Compound  Symmetry  System  Theory  Remark  Result  experiment
CdSnSbP  Cc  C on Sb's site, in the growth that favours it most  r2SCAN+rVV10 with HSE06 band edges  -  formation energy at the VBM for charge state 0 3.42 eV; formation energy at the VBM for charge state -1 3.44 eV  -
Th2Cu2Sn  Cmmm  -  r2SCAN+rVV10  -  atomic volume 22.6 Å³ per atom  -
CsAu3Se2  P-3m1  holes  HSE06 with spin–orbit coupling  -  thermoelectric power at 900 K and a carrier density of 1e+18 cm⁻³ 639 μV/K; thermoelectric power at 900 K and a carrier density of 1e+19 cm⁻³ 441 μV/K; thermoelectric power at 900 K and a carrier density of 1e+20 cm⁻³ 250 μV/K; thermoelectric power at 900 K and a carrier density of 1e+21 cm⁻³ 94 μV/K  -
PbGeTe4  I422  +0.5% biaxial strain in the (001) plane  MACE-MPA-0 (machine-learned potential)  without LO-TO splitting  maximum zone-center phonon frequency (no LO-TO splitting) 143 cm-1  -
BaAgScS3  Pnma  -  DFT-r2SCAN  -  occupied S 3p band centre relative to the VBM -2.58 eV  -
InP3O9 (indium metaphosphate)  Cc  -  DFT-r2SCAN  -  vibrational Helmholtz free energy at 50 K 98 meV atom⁻¹; vibrational Helmholtz free energy at 100 K 97 meV atom⁻¹; vibrational Helmholtz free energy at 200 K 89 meV atom⁻¹; vibrational Helmholtz free energy at 298 K 75 meV atom⁻¹; vibrational Helmholtz free energy at 600 K 3 meV atom⁻¹; vibrational Helmholtz free energy at 1000 K -143 meV atom⁻¹  -
LiGaPo2  I-42d  -  DFT-HSE06  -  theoretical minimum direct band gap 1.39 eV; theoretical electronic band gap Eg with SOC included 0.51 eV; theoretical spin-orbit-corrected direct band-gap energy 0.51 eV  -
Ba3Li3CdAu4  Cm  constrained to the Ba3Mg3CdAu4 lattice  WC  -  electronic density of states near the Fermi level (within about 0.4 eV) 0.511 states/eV per atom  -
AgHg2I  R3m  -  r2SCAN+rVV10  -  atomic volume 34.1 Å³ per atom  -
Ag6SeSF2  P1  -  r2SCAN with spin–orbit coupling  The undoped crystal's own electrons and holes change the coefficient by 10 μV/K or more up to 10¹⁸ per cm³ at 600 K and up to 10¹⁹ at 900 K, and the second set's often at heavier doping and lower temperature too. Those values, of which some even have their sign reversed, hang on the gap, and on giving electrons and holes the same relaxation time. r2SCAN usually makes a gap too narrow. HSE06 gives these bands a gap of 1.28 eV  electrical conductivity per relaxation time σ/τ of the undoped material at 600 K 0.0055 ×10¹⁸ per Ω m s; electrical conductivity per relaxation time σ/τ of the undoped material at 900 K 0.10 ×10¹⁸ per Ω m s  -
Ba6Hf5S16  I4/mmm  electrons  r2SCAN with spin–orbit coupling  The undoped crystal's own electrons and holes change the coefficient by 10 μV/K or more up to 10¹⁸ per cm³ at 900 K, and the second set's often at heavier doping and lower temperature too. Those values hang on the gap, and on giving electrons and holes the same relaxation time. r2SCAN usually makes a gap too narrow. HSE06 gives these bands a gap of 1.32 eV  thermoelectric power at 600 K and a carrier density of 1e+18 cm⁻³ -471 μV/K; thermoelectric power at 600 K and a carrier density of 1e+19 cm⁻³ -274 μV/K; thermoelectric power at 600 K and a carrier density of 1e+20 cm⁻³ -103 μV/K  -
TiIr2Au  P4/mmm  -  PET-OMAD-S (machine-learned potential)  -  lowest zone-center optical phonon frequency (negative if imaginary) 108.1 cm-1  -
Na3WO4Cl  P4/nmm  -  DFT-r2SCAN  -  mean atoms-in-molecules (AIM) basin volume for Na 8.6 Å3; mean atoms-in-molecules (AIM) basin volume for W 11.9 Å3; mean atoms-in-molecules (AIM) basin volume for O 19.2 Å3; mean atoms-in-molecules (AIM) basin volume for Cl 33.2 Å3  -
CaScSeS  R3m  -  DFT-HSE06  -  lowest zone-center optical phonon frequency (negative if imaginary) 173.4 cm-1  -
Rh2PtSn4  R-3m  -  DFT-r2SCAN  -  λ at the reflectance dip 580 nm; reflectance at the local minimum of the reflection spectrum 47 %  -
PbLu6Bi9Te24  Cm  -  RPBE  on (001)  electrochemical double layer capacitance per unit area at the RPBE level 10.3 μF/cm²; RPBE potential of zero charge U_PZC 0.91 V  -
LiMg2Be8AlN8  C2/m  gap: HSE06, wavelength: 589, thickness: 500  r2SCAN with independent particles and HSE06's gap, where absorption reaches 1 per μm  by direct transitions alone, 1.43 eV above the indirect gap  photon energy at which the absorption coefficient reaches 1 μm⁻¹ 6.85 eV  -
CrB6H16  P-1  -  r2SCAN with spin–orbit coupling  -  magnetocrystalline anisotropy coefficient 0.33 MJ/m³; MCA energy 0.38 meV per magnetic atom; magnetocrystalline anisotropy field μ₀H_A 3.3 T; magnetic hardness parameter κ 2.55; theoretical (BH)_max 13 kJ/m³; spin contribution to the magnetization 0.25 T  -
ordered In0.2Al0.8N  R-3m  at 12 gigapascals  DFT-r2SCAN  -  lowest zone-center optical phonon frequency (negative if imaginary) 131.8 cm-1; lattice thermal conductivity at 300 K, averaged over x, y and z 28.55 W m⁻¹ K⁻¹; κL perpendicular to c at 300 K 33.96 W m⁻¹ K⁻¹; κL,c(300 K) 17.73 W m⁻¹ K⁻¹; mean phonon thermal conductivity κph at 300 K, excluding phonon-isotope scattering 28.59 W m⁻¹ K⁻¹  -
tialite (aluminum titanate)  -  -  DSH  -  theoretical bandgap energy 6.49 eV  -
Tl3CoBr5  I4/mcm  -  r2SCAN+U+rVV10  -  electron density-of-states effective mass 3.5 m0; conduction band effective density of states Nc at 300 K 1.6e+20 per cm³; spacing of the two lowest conduction bands in the spin channel of the CBM 0.05 eV; effective mass (holes) 1.7 m0; hole density-of-states effective mass 5.9 m0; 300 K effective density of valence-band states NV 3.6e+20 per cm³  -
Hf4AuC2N  R-3m  -  DFT-r2SCAN  -  EFG tensor eigenvalue Vzz for C 0.14 ×10²¹ V/m²; ηQ(C) 0.00; EFG tensor eigenvalue Vzz for N -0.65 ×10²¹ V/m²; ηQ(N) 0.00; abs(CQ) for N 0.324 MHz; highest N NQR frequency 0.243 MHz  -
Mn3Ta2O8  C2/c  -  r2SCAN+U  -  atomic volume 11.9 Å³ per atom  Mn3Ta2O8 (I41/a): volume 11.81 Å³/atom (100 K, diffraction)
rock-salt europium selenide  -  -  DFT-HSE06  -  static dielectric constant κ 13.0  static permittivity 9.4